Formula & Symmetry & System & Theory & Remark & Result & expt. \\
\hline
BeO & P63/m & (10-11) surface, ending in BeO over BeO and BeO, from the bulk band edges & DFT (r2SCAN) & - & surface electron affinity 0.6 eV & BeO (P63mc): surface electron affinity = 1.5 eV \\
UK2Br6 & P-31m, no. 162 & - & r2SCAN+rVV10 & - & field gradient Vzz (K) 0.69 ×10²¹ V/m²; field gradient's asymmetry (K) 0.00; quadrupole coupling size (K) 1.01 MHz; highest NQR line (K) 0.505 MHz; field gradient Vzz (Br) 8.26 ×10²¹ V/m²; field gradient's asymmetry (Br) 0.05 & - \\
ScCr2B6 & P6/mmm & - & DFT (r2SCAN) & - & magnetic moment 0.4 μB per atom & - \\
Hf5Te4 (100) [I4/m]/Cs (110) [Im-3m] junction & - & - & r2SCAN+rVV10 & - & work of separation 0.587 J/m²; shortest distance across 3.53 Å; contact potential 1.30 eV & - \\
(0 0 1) Bi2Ca2Ba2O surface & I4/mmm, no. 139 & Ba termination above Bi & r2SCAN+rVV10 & - & outer atoms move out from slab middle (Ba) -0.07 Å & - \\
Cr4Al8Si3 & P-1 & - & DFT (r2SCAN) & - & plasma frequency 0.85 eV; rms Fermi velocity 1.45 ×10⁵ m/s; resistivity times mean free path 106 ×10⁻¹⁶ Ω m²; lowest plasma frequency 0.77 eV; highest plasma frequency 0.91 eV; resistivity times mean free path along best axis 93.9 ×10⁻¹⁶ Ω m² & - \\
SrMnGaP & P4/nmm & - & r2SCAN+rVV10 & - & wavelength (dip in reflectance) 410 nm; reflectance (dip in reflectance) 35 % & - \\
GdNaO2 & R-3m, no. 166 & - & DFT (r2SCAN) & - & largest atomic moment 6.86 μB; magnetisation 0.00 T; lead of parallel spins over the best other order -5 meV per magnetic atom & - \\
ZnO (0001)/Ca5Au2 interface & - & - & DFT (r2SCAN) & - & interface energy -3.81 J/m² & - \\
chalcopyrite CuGaS2 & I-42d & Tm on Cu's site, in the growth that favours it most & r2SCAN with HSE06 band edges & further charges may be stable & formation energy with Fermi level at valence band top (charge +2) 0.58 eV; formation energy with Fermi level at valence band top (charge +1) 2.30 eV; formation energy with Fermi level at valence band top (charge 0) 3.71 eV & - \\
CoZrMg2 & P4mm, no. 99 & - & DFT (r2SCAN) & - & quadrupole coupling size (Co) 13.1 MHz; highest NQR line (Co) 2.55 MHz & - \\
Sr5InGa4 & P4/mmm & - & DFT (r2SCAN) & - & plasma frequency 1.68 eV; rms Fermi velocity 3.62 ×10⁵ m/s; resistivity times mean free path 72.1 ×10⁻¹⁶ Ω m²; lowest plasma frequency 1.31 eV; highest plasma frequency 1.83 eV; resistivity times mean free path along best axis 62.8 ×10⁻¹⁶ Ω m² & - \\
Al2Co & P4/mmm, no. 123 & - & DFT (r2SCAN) & - & absorption of a small sphere in water (400 to 700 nm) 17 μm²/μm³; absorption of a small sphere in water (700 to 1350 nm) 12 μm²/μm³ & - \\
TiNa2Se3 & C2/m, no. 12 & - & DFT (r2SCAN) & - & energy above hull 0.0 meV/atom; cohesive energy 3.75 eV/atom; density 4.08 g/cm³ & - \\
Sn3Ga3Y2 & Pmmm, no. 47 & - & DFT (r2SCAN) & - & width of hyperbolic range 0.00 eV; mean interband ε2 from 800 to 2500 nm 53 & - \\
non-crystalline Ge6Sb24Se70 & - & - & r2SCAN+rVV10 & a learned potential made the glass & harmonic heat capacity (100 K) 0.208 J/(g K); harmonic heat capacity (150 K) 0.241 J/(g K); harmonic heat capacity (200 K) 0.257 J/(g K); harmonic heat capacity (250 K) 0.265 J/(g K); harmonic heat capacity (300 K) 0.269 J/(g K); harmonic heat capacity (400 K) 0.274 J/(g K) & - \\
NH4AsO2 & P21/c, no. 14 & - & r2SCAN+rVV10 & - & electrons per atom (filled shells, As 4p) 1.8; band centre from the valence band top (filled shells, As 4p) -3.62 eV; electrons per atom (filled shells, O 2p) 5.0; band centre from the valence band top (filled shells, O 2p) -2.92 eV & - \\
CdSbP & C2, no. 5 & electron carriers & HSE06+SOC & - & highest power factor over relaxation time (with a coefficient of at least 100 microvolt per K, 300 K) 3.7 ×10¹⁰ W/(m K² s); highest power factor over relaxation time (with a coefficient of at least 100 microvolt per K, 600 K) 15 ×10¹⁰ W/(m K² s) & - \\
8H-SiC & - & -3% uniaxial strain along [1-100] & Tersoff (force field) & - & volume 10 Å³ per atom & unstrained SiC (8-layer polytype, P63mc): volume = 10.34 Å³/atom (diffraction) \\
Al2MnLi3O6 & P-1, no. 2 & - & hybrid DFT (HSE06) & - & sizes of the largest moments within atomic spheres (Mn) 3.25 μB & - \\
YAG (Al5Y3O12) & - & Mo_Al center, site 16a at 0 0 0 & r2SCAN with HSE06 band edges & further charges may be stable & unpaired electrons (charge +3) 0.00; unpaired electrons (charge +2) 1; unpaired electrons (charge +1) 2; unpaired electrons (charge 0) 3 & - \\
Hf2NbGe & P4/mmm & - & DFT (r2SCAN) & - & states at Fermi level with spin-orbit coupling 0.72 per eV per atom & - \\
ordered Ga0.5Al0.5Bi & R3m, no. 160 & - & mBEEF & - & volume 32 Å³ per atom & - \\
Ga3NiY2 & Pmm2, no. 25 & - & DFT (r2SCAN) & - & mean Bader basin volume (Y) 15.8 Å³; mean Bader basin volume (Ni) 19.2 Å³; mean Bader basin volume (Ga) 22.0 Å³ & - \\